{"formula": "CaPt4Ge2", "sg": "P42/mnm", "xc": "DFT (r2SCAN)", "magnetic moment per atom [μB per atom]": 0.0}
{"formula": "BaMnNiAs2", "sg": "No. 119", "case": "FM configuration", "xc": "DFT (r2SCAN)", "magnetic moment per atom [μB per atom]": 0.6}
{"formula": "FeGe(OH)6", "sg": "No. 1", "xc": "PBE+U", "magnetic moment per atom [μB per atom]": 0.0}
{"formula": "V3SiS6", "sg": "No. 193", "xc": "DFT (r2SCAN)", "magnetic moment per atom [μB per atom]": 0.0}
{"formula": "Mg3Rh2H12", "sg": "No. 160", "xc": "DFT (r2SCAN)", "magnetic moment per atom [μB per atom]": 0.0}
{"formula": "VMoRuPt", "sg": "No. 47", "xc": "DFT (r2SCAN)", "magnetic moment per atom [μB per atom]": 0.0}
{"formula": "Sr3In4Pb", "sg": "No. 63", "xc": "DFT (r2SCAN)", "magnetic moment per atom [μB per atom]": 0.0}
{"formula": "TiCu4As2P2", "sg": "No. 156", "xc": "r²SCAN+rVV10", "magnetic moment per atom [μB per atom]": 0.0}
{"formula": "Rb2(NH2)Cl", "sg": "No. 59", "xc": "r²SCAN+rVV10", "magnetic moment per atom [μB per atom]": 0.0}
{"formula": "hcp elemental gadolinium", "sg": "No. 194", "xc": "revPBE+D3", "remark": "in its own antiferromagnetic order", "magnetic moment per atom [μB per atom]": 0.0, "experiment": "saturation moment per atom 7.55 μB (0 K)"}
{"formula": "Sc7ZrNiCuGe6", "sg": "No. 2", "xc": "DFT (r2SCAN)", "magnetic moment per atom [μB per atom]": 0.0}
{"formula": "Cr2N", "sg": "P-31m", "xc": "PBE+U", "remark": "in its own antiferromagnetic order", "magnetic moment per atom [μB per atom]": 0.0}
{"formula": "Pu2Pd2In", "sg": "No. 127", "case": "(100) face, 7.4-Å-thick slab", "xc": "PBEsol+SOC", "remark": "not the ground state", "magnetic moment per atom [μB per atom]": 2.1}
{"formula": "PdNi4", "case": "(110) film, about 8 Å thick ({210} on the underlying cubic axes), with Co for the outermost Ni", "xc": "DFT (LDA)", "magnetic moment per atom [μB per atom]": 0.9}
{"formula": "C4H12Br4FeAs", "sg": "No. 216", "case": "under +1.5% shear between [001] and [110]", "xc": "r²SCAN+rVV10", "magnetic moment per atom [μB per atom]": 0.2}
{"formula": "Si30BC28N", "sg": "P3", "xc": "DFT (r2SCAN)", "magnetic moment per atom [μB per atom]": 0.0}
{"formula": "Cs2BaGeCl6", "sg": "Cm", "xc": "DFT (r2SCAN)", "magnetic moment per atom [μB per atom]": 0.0}
{"formula": "tetragonal TlSe", "sg": "I4/mcm", "xc": "r²SCAN+rVV10", "magnetic moment per atom [μB per atom]": 0.0}
{"formula": "SrCu3Rh4O12", "sg": "Im-3", "xc": "r²SCAN+U", "magnetic moment per atom [μB per atom]": 0.3}
{"formula": "EuPd2In7", "sg": "No. 139", "xc": "DFT (r2SCAN)", "magnetic moment per atom [μB per atom]": 0.0}
{"formula": "TlBaF5", "sg": "No. 57", "xc": "r²SCAN+rVV10", "magnetic moment per atom [μB per atom]": 0.0}
{"formula": "europium diselenide (EuSe2)", "sg": "No. 129", "case": "same cell size and shape as LaSe2", "xc": "DFT (r2SCAN)", "magnetic moment per atom [μB per atom]": 2.1, "experiment": "unstrained EuSe2 (tetragonal, I4/mcm): saturation moment per atom 2.333 μB (single crystal, in a saturating field, 2 K, isothermal magnetisation)"}
{"formula": "ordered MnAl0.5In0.25Ga0.25", "sg": "No. 123", "case": "m/n superlattice, m = 1, n = 1", "xc": "PBEsol+SOC", "magnetic moment per atom [μB per atom]": 1.2}
{"formula": "Cs5SnAs2P", "sg": "No. 14", "xc": "r²SCAN+rVV10", "magnetic moment per atom [μB per atom]": 0.0}